First-principles data

C13H8ClF2NO in P-1 by r2SCAN+rVV10 => cell volume per atom 10.2 Å3/atom
half-Heusler TiIrAs, n-type carriers by r2SCAN with spin–orbit coupling (remark: The undoped crystal's own electrons and holes change the coefficient by 10 μV/K or more up to 10¹⁸ per cm³ at 900 K, and the second set's often at heavier doping and lower temperature too. Those values hang on the gap, and on giving electrons and holes the same relaxation time. r2SCAN usually makes a gap too narrow. HSE06 gives these bands a gap of 1.42 eV) => thermopower S with 1e+18 carriers/cm³ at 900 K -556 μV/K, thermopower S with 1e+19 carriers/cm³ at 900 K -584 μV/K, thermopower S with 1e+20 carriers/cm³ at 900 K -394 μV/K, thermopower S with 1e+21 carriers/cm³ at 900 K -218 μV/K
CaSnTeO6 in Pna21 by a hybrid's calculation of manganese's light (HSE06 ΔSCF on r2SCAN+U's structure, scaled to measurement) => Mn²⁺ photoluminescence (PL) energy 2.16 eV
Ca2GaSi3 in Fmmm by r2SCAN => calculated band gap 0.00 eV
La2AgAl4Si3 in P-4m2 by r2SCAN => average volume of lanthanum atoms by Bader partitioning 22.9 Å3, average volume of silver atoms by Bader partitioning 23.8 Å3, average volume of aluminum atoms by Bader partitioning 10.6 Å3, average volume of silicon atoms by Bader partitioning 29.0 Å3
SrNi3As2 in C2/m by r2SCAN => average net Bader charge per Sr atom 1.38 e, average net Bader charge per Ni atom 0.00 e, average net Bader charge per As atom -0.69 e
Pnma GeSe(100)/F-43m ScPdSb(110) heterointerface by r2SCAN+rVV10 with HSE06 band edges => valence band step from ScPdSb to GeSe -1.04 eV, conduction band step from ScPdSb to GeSe -0.11 eV
ordered Ba2.5Ca0.5Ga2 in C2/m by r2SCAN => cell volume per atom 40.6 Å3/atom
AgZnNiF6 (10-2) surface in C2/c, F-terminated, with 2 F, F, AgZnNi and 2 F beneath, from the bulk band edges by HSE06 => surface ionisation energy 8.16 eV
Ta4AlC3 MAX phase by BLYP => ΔHf -0.45 eV/atom
WMo2S2Se4 in Cm, +2.4% strain applied along the [010] axis by PET-MAD-S 1.6+D3(BJ) (machine-learned potential) => elastic strain energy 6.705 meV per atom, σ (uniaxial, tension positive) 4.358 GPa
Mg4CoCu3 in P4/mmm by r2SCAN => total magnetic moment per atom 0.15 Bohr magnetons per atom